Simulation summary

Compound  Space group  System  Theory  Result  expt.
tetragonal BaMoO₄  -  -  PET-OMat, harmonic (on a structure that the potential relaxed and DFT didn't)  MLIP ratio of the top to the bottom of the first phonon gap (1 if gapless) 1.37; zero-point energy from a machine-learned potential 59.0 meV/atom; S_vib (298 K, MLIP) 159.6 J/(mol K); MLIP harmonic C_V(298 K) 118.8 J/(mol K)  standard entropy = 152.7 J/(mol K) (298.15 K, low-temperature calorimetry), heat capacity = 118.4 J/(mol K) (298.15 K, low-temperature calorimetry)
Y₃AlBr₃  #221  element: Y  PBEsol, harmonic, at constant volume  constant-volume heat capacity at 298 K (PBEsol, harmonic approximation) 166.6 J/(mol K)  -
zircon-type LuPO₄  -  -  PET-OMAD-S (machine-learned potential)  absolute entropy at 298.15 K 110.94 J/(mol K)  standard entropy = 99.72 J/(mol K) (298.15 K, adiabatic calorimetry)
rock-salt TiC  Fm-3m  -  PET-OMAD-S (machine-learned potential)  mean coefficient of linear thermal expansion at room temperature 4.186 ×10⁻⁶ K⁻¹; Grüneisen parameter at room temperature 1.188; C_p at room temperature 35.02 J/(mol K); absolute entropy at 298.15 K 25.94 J/(mol K)  linear thermal expansion coefficient = 7.4 10⁻⁶/K (mean value), heat capacity = 33.9 J/(mol K) (300 K), standard entropy = 24.2 J/(mol K) (298.15 K)
CsCl-type OsSi  -  -  PET-OMAD-S (machine-learned potential)  mean coefficient of linear thermal expansion at room temperature 8.123 ×10⁻⁶ K⁻¹; Grüneisen parameter at room temperature 2.386; C_p at room temperature 45.26 J/(mol K); absolute entropy at 298.15 K 53.66 J/(mol K)  -
CsCl-type TbZn  -  -  PBEsol, quasi-harmonic to first order, at constant pressure, with the electrons' part, if any  isobaric heat capacity C_p at room temperature (PBEsol) 51.2 J/(mol K)  -
Mg₃Pt₂Be₃  #166  element: Pt  PBEsol, harmonic  ratio of upper to lower edge frequency of the lowest phonon band gap (PBEsol, 1 if no gap) 1.19; harmonic ZPVE at the GGA-PBEsol level 48.5 meV/atom; vibrational entropy at 298 K (PBEsol) 215.2 J/(mol K); Pt-projected mean phonon frequency from PBEsol 85 1/cm; platinum mean force constant ⟨F⟩ calculated with PBEsol 124 N/m; one-dimensional root mean square displacement of platinum atoms at 0 K (PBEsol) 0.0356 angstrom  -
CrReO4F2  P1  -  PET-OMat, quasi-harmonic to first order, at constant pressure (on a structure that the potential relaxed and DFT didn't)  constant-pressure heat capacity at room temperature from a machine-learning potential 152.0 J/(mol K)  -
RuRhSb₂  #11  element: Sb  r2SCAN, harmonic  r2SCAN first phonon gap ω_top/ω_bottom (no gap = 1) 1; ZPVE (r²SCAN) 29.0 meV/atom; vib. entropy (298 K, r2SCAN) 137.2 J/(mol K); Sb phonon band center from r2SCAN 153 1/cm; mean force constant of Sb (r2SCAN) 185 N/m; square root of the one-axis MSD of antimony atoms at 0 K calculated with the r²SCAN functional 0.0323 angstrom  -
TiNb3  Cmcm  -  PBEsol, harmonic  ratio of upper to lower edge frequency of the lowest phonon band gap (PBEsol, 1 if no gap) 1; harmonic ZPVE at the GGA-PBEsol level 27.6 meV/atom; vibrational entropy at 298 K (PBEsol) 141.6 J/(mol K); constant-volume heat capacity at 298 K (PBEsol, harmonic approximation) 95.2 J/(mol K)  -
Ge₅Si  #119  -  PET-OMAD-S (machine-learned potential)  lowest zone-centre optic mode frequency (negative when imaginary) 74.73 1/cm; mean coefficient of linear thermal expansion at room temperature 5.465 ×10⁻⁶ K⁻¹; Grüneisen parameter at room temperature 0.665; C_p at room temperature 136.50 J/(mol K); absolute entropy at 298.15 K 182.52 J/(mol K)  -
BaAlSiH  #156  -  PBEsol  lowest zone-centre optic mode frequency (negative when imaginary) 146.3 1/cm; mean coefficient of linear thermal expansion at room temperature 11.49 ×10⁻⁶ K⁻¹; α_⊥c(300 K) 6.849 ×10⁻⁶ K⁻¹; c-axis coefficient of thermal expansion (CTE) at room temperature 20.76 ×10⁻⁶ K⁻¹; Grüneisen parameter at room temperature 1.142; C_p at room temperature 74.36 J/(mol K)  -
antifluorite Mg2Ge  Fm-3m  -  PET-MAD, by thermodynamic integration  uMLIP-predicted melting point 1484 K; latent heat of fusion (universal MLIP) 84.3 kJ/mol; ΔV/V on melting (uMLIP) 4.4 %  melting point = 1388 K
In₄As₃Sb  #156  -  PBEsol  lowest zone-centre optic mode frequency (negative when imaginary) 27.45 1/cm; mean coefficient of linear thermal expansion at room temperature 4.496 ×10⁻⁶ K⁻¹; α_⊥c(300 K) 4.378 ×10⁻⁶ K⁻¹; c-axis coefficient of thermal expansion (CTE) at room temperature 4.730 ×10⁻⁶ K⁻¹; Grüneisen parameter at room temperature 0.516; C_p at room temperature 191.68 J/(mol K)  -
BeNiF6  R-3  -  r2SCAN, harmonic, at constant volume  constant-volume heat capacity at 298 K (r2SCAN, harmonic approximation) 153.6 J/(mol K)  -
LiTaH₄  #123  element: H  PET-MAD, harmonic, on a structure that the potential relaxed and DFT didn't  MLIP ratio of the top to the bottom of the first phonon gap (1 if gapless) 1.33; zero-point energy from a machine-learned potential 166.1 meV/atom; S_vib (298 K, MLIP) 60.0 J/(mol K); average vibrational frequency of H from a machine-learning potential 1229 1/cm; mean force constant of H from a machine-learned potential 94 N/m; rms displacement of H along one axis at 0 K from a machine-learned potential 0.1218 angstrom  -
TiCu₂Al  #225  -  PET-OMAD-S (machine-learned potential)  lowest zone-centre optic mode frequency (negative when imaginary) 132.2 1/cm; mean coefficient of linear thermal expansion at room temperature 13.83 ×10⁻⁶ K⁻¹; Grüneisen parameter at room temperature 1.884; C_p at room temperature 94.40 J/(mol K); absolute entropy at 298.15 K 124.28 J/(mol K)  -
PoTe  #225  -  PBEsol, harmonic  ratio of upper to lower edge frequency of the lowest phonon band gap (PBEsol, 1 if no gap) 1; harmonic ZPVE at the GGA-PBEsol level 12.8 meV/atom; vibrational entropy at 298 K (PBEsol) 109.4 J/(mol K)  -
ZnAl₂Te₄  #82  -  PET-OMAD-S (machine-learned potential)  mean coefficient of linear thermal expansion at room temperature 9.408 ×10⁻⁶ K⁻¹; Grüneisen parameter at room temperature 0.703; C_p at room temperature 164.99 J/(mol K); absolute entropy at 298.15 K 273.49 J/(mol K)  -
ZrGa2-type TiAl₂  -  -  PBEsol  lowest zone-centre optic mode frequency (negative when imaginary) 220.6 1/cm; mean coefficient of linear thermal expansion at room temperature 10.10 ×10⁻⁶ K⁻¹; Grüneisen parameter at room temperature 1.471; C_p at room temperature 67.38 J/(mol K); absolute entropy at 298.15 K 67.08 J/(mol K)  -
In₄P₃Bi  #215  -  PBEsol  lowest zone-centre optic mode frequency (negative when imaginary) 45.02 1/cm; mean coefficient of linear thermal expansion at room temperature 4.947 ×10⁻⁶ K⁻¹; Grüneisen parameter at room temperature 0.602; C_p at room temperature 186.56 J/(mol K); absolute entropy at 298.15 K 298.08 J/(mol K)  -
cavoite (CaV₃O₇)  -  -  harmonic phonons (r2SCAN+U, with PBEsol+U's Born charges)  r²SCAN+U mean phonon frequency ⟨ω⟩ 402 1/cm; highest r2SCAN+U phonon frequency 1071 1/cm; phonon zero-point energy E_ZP from r2SCAN with a Hubbard U correction 74.7 meV/atom; r2SCAN+U harmonic constant-volume heat capacity at 298 K 200 J/(mol K)  -
GaP  -  at 8 GPa  PBEsol  mean coefficient of linear thermal expansion at room temperature 2.257 ×10⁻⁶ K⁻¹; C_p at room temperature 42.54 J/(mol K); absolute entropy at 298.15 K 50.64 J/(mol K)  GaP (F-43m) at ambient pressure: heat capacity = 44.4 J/(mol K) (298 K); GaP (cubic, F-43m) at ambient pressure: standard entropy = 52.3 J/(mol K) (298 K); GaP (zincblende, F-43m) at ambient pressure: linear thermal expansion coefficient = 5.3 10⁻⁶/K (300 K)
In₂GaN₃  #164  -  PBEsol  absolute entropy at 298.15 K 142.02 J/(mol K)  -